Computed values

Calculations on SrPr2Se4 [I-42d] with r2SCAN+rVV10 yield a nearest-neighbour Pr–Se distance of 3.00 Å and a nearest-neighbour Sr–Se distance of 3.07 Å.
Calculations on kagome Sn2Fe3 with vdW-DF2 yield a net spin moment of 1.3 μB per atom. Experiment gives it a net moment of 1.26 μB/atom (roughly, at 5 K, by magnetometry, on a single crystal).
With r2SCAN, we obtain for a neutral silicon vacancy defect (VSi) in Ge7Si25 [P1, no. 1] (Wyckoff position 1a at (0.5, 0.5, 0.25), Si-rich limit) (remark: ends as Ge on Si's site beside a vacancy of Ge) an unrelaxed E_form of 4.03 eV and a change in total magnetic moment of 0.0 Bohr magnetons.
Calculations on a vertical TeO2/ZrSe2 heterostructure of monolayers with r2SCAN+rVV10 yield an interface binding energy of 14.3 meV/Å², an interlayer distance of 3.09 Å and an interface dipole barrier of -0.0948 eV.
Calculations on MoAsO4 [Cc] with r2SCAN+U yield a maximum magnetic moment on an individual atom of 1.64 Bohr magnetons, a magnetization of 0.00 T and an energy gain of the FM state over the most stable alternative spin configuration of -46 meV per magnetic atom.
Calculations on PtNiO4 [Cmmm, no. 65] (at a temperature of 300 K) with r2SCAN+U yield a median MFP of heat-carrying phonons of 64 nm, a median group velocity of heat-carrying phonons of 3.3 km s⁻¹ and a thermal-conductivity-weighted median phonon lifetime of 19 ps.
Calculations on GaMn3V4 [Pmmm, no. 47] with r2SCAN yield a mean Bader effective charge QB of V of 0.62 e, a mean Bader effective charge QB of Mn of -0.53 e and a mean Bader effective charge QB of Ga of -0.89 e.
With r2SCAN, we obtain for SnPb3SeTe2S [Pmm2, no. 25] an average volume per atom of 31 Å3/atom.